Simulation summary

formula  space group  system  functional  remark  result  experimental value
Co9B2Ge4  I-42m  uniaxial [001] strain of +4.5%  BEEF-vdW  -  net magnetic moment μ 0.37 μB per atom  -
HfNbC2  R-3m  -  r2SCAN meta-GGA  -  mean ε2 over 800–2500 nm (interband only, no Drude term) 15  -
ordered Cd0.2Zn0.8Te  P3m1  -  derived from AMSET without the carriers' screening of phonons (r2SCAN's bands fitted to HSE06's, with spin-orbit coupling), and from the phonons' Boltzmann equation (r2SCAN+rVV10)  -  ZT_max (p-type, T = 600 K, κ_ph scaled from 300 K) 0.062  -
Ti2Ni9Ir  C2/m  -  r2SCAN meta-GGA  -  net magnetic moment μ 0.18 μB per atom  -
K2ScCrS4  P2/m  -  r2SCAN meta-GGA  -  E(VB) − E(VB−1) in the spin channel of the valence-band maximum 0.00 eV  -
Hf2TaAl  P4/mmm  -  r2SCAN meta-GGA  -  magnitude of the Ta quadrupole coupling constant 1065 MHz; highest Ta NQR frequency 228 MHz; V_zz(Al) -0.27 ×10²¹ V/m²; EFG asymmetry (Al) 0.00; magnitude of the Al quadrupole coupling constant 0.957 MHz; highest Al NQR frequency 0.287 MHz  -
Pb6HgCl12  R-3  -  r2SCAN+rVV10  -  hull distance 110 meV/atom; E_coh per atom 3.12 eV per atom; ρ 5.40 g/cm³; spin-orbit-corrected formation energy per atom -1.173 eV per atom  -
ScTa3Ru4  Pmmm  -  r2SCAN meta-GGA  -  Sc 3d electron count per atom (filled states) 1.8; centre of gravity of the occupied Sc 3d states with respect to the Fermi energy -3.07 eV; Ta 5d electron count per atom (filled states) 3.7; centre of gravity of the occupied Ta 5d states with respect to the Fermi energy -3.77 eV; Ru 4d electron count per atom (filled states) 7.3; centre of gravity of the occupied Ru 4d states with respect to the Fermi energy -3.56 eV  -
Rb2AsP2  Fmmm  -  r2SCAN+rVV10  -  electron DOS effective mass 1.2 m0; CB effective density of states at 300 K 3.1e+19 cm⁻³; CB1–CB2 separation 0.19 eV; m_h 0.79 m0; density of states effective mass of holes 0.82 m0; effective DOS N_v (T = 300 K) 1.9e+19 cm⁻³  -
MgFe4Sn6  I-42m  -  r2SCAN meta-GGA  -  distance between nearest iron atoms 2.50 Å; distance between the nearest iron and tin atoms 2.60 Å; distance between the nearest magnesium and tin atoms 3.11 Å  -
K2NaBrF2  P4/mmm  -  r2SCAN meta-GGA  -  V_zz(K) 1.29 ×10²¹ V/m²; EFG asymmetry (K) 0.00; magnitude of the K quadrupole coupling constant 1.87 MHz; highest K NQR frequency 0.937 MHz; V_zz(Na) 3.25 ×10²¹ V/m²; EFG asymmetry (Na) 0.00  -
Cs3VOF5  I4mm  -  HSE06 hybrid DFT  -  computed E_g^dir 4.13 eV  -
W2N  P63/mmc  -  r2SCAN meta-GGA  -  bulk modulus K 375 GPa  -
ordered Ba0.5Ca0.5Zn  Amm2  -  r2SCAN meta-GGA  -  L* 80; CIELAB a* (+ red, − green) -4; b* coordinate in CIELAB colour space 12; C*_ab 12  -
ordered Zr0.75Ti0.25O2  I-42m  -  r2SCAN meta-GGA  -  frequency of the highest polar LO mode 799 1/cm  -
La3Cu2Sn4  C2/m  -  r2SCAN meta-GGA  -  single-crystal elastic constant C46 1.4 GPa  -
SrIrP  P213  -  r2SCAN with spin–orbit coupling  The undoped crystal's own electrons and holes change the coefficient by 10 μV/K or more up to 10²¹ per cm³ at 300 K, up to 10²¹ at 600 K and up to 10²¹ at 900 K, and the second set's often at heavier doping and lower temperature too. Those values hang on the overlap, and on giving electrons and holes the same relaxation time. r2SCAN can close a real gap. HSE06 gives these bands no gap  300 K thermoelectric power (TEP) without doping 3 μV/K; 600 K thermoelectric power (TEP) without doping 6 μV/K; 900 K thermoelectric power (TEP) without doping 9 μV/K  -
Co2AlGe  P4/mmm  -  HSE12s  doubtful; without LO-TO splitting  highest Γ-point phonon frequency 332 1/cm  -
double perovskite Cs2NaYF6  -  -  r2SCAN meta-GGA  -  electron DOS effective mass 0.46 m0; CB effective density of states at 300 K 7.9e+18 cm⁻³; CB1–CB2 separation 0.81 eV; m_h 11 m0; density of states effective mass of holes 30 m0; effective DOS N_v (T = 300 K) 4.2e+21 cm⁻³  -
CaSnSe2  I41/amd  -  r2SCAN+rVV10  -  E_f -1.37 eV per atom  -
ordered ZrGe0.5Si0.5  P21/m  -  r2SCAN meta-GGA  -  plasma frequency 3.35 eV; root-mean-square Fermi velocity 5.79 ×10⁵ m/s; product of electrical resistivity ρ and carrier mean free path λ 26.7 ×10⁻¹⁶ Ω m²; smallest principal plasma frequency 3.13 eV; maximum plasma frequency 3.60 eV; ρ × λ (best axis) 23.9 ×10⁻¹⁶ Ω m²  -
Nb5GaB2  I4/mcm  -  r2SCAN meta-GGA  -  small-sphere absorption in water over the 400–700 nm range 12 μm²/μm³; small-sphere absorption in water over the 700–1350 nm range 4.3 μm²/μm³  -
AgTeOF3  P42/n  -  r2SCAN meta-GGA  -  splitting of the top two valence bands 0.00 eV  -
rocksalt ScSb  Fm-3m  spin-unpolarized  r2SCAN+rVV10  -  E_f -1.13 eV per atom  ScSb (Fm-3m): formation enthalpy -224 kJ/mol (298 K, direct synthesis calorimetry)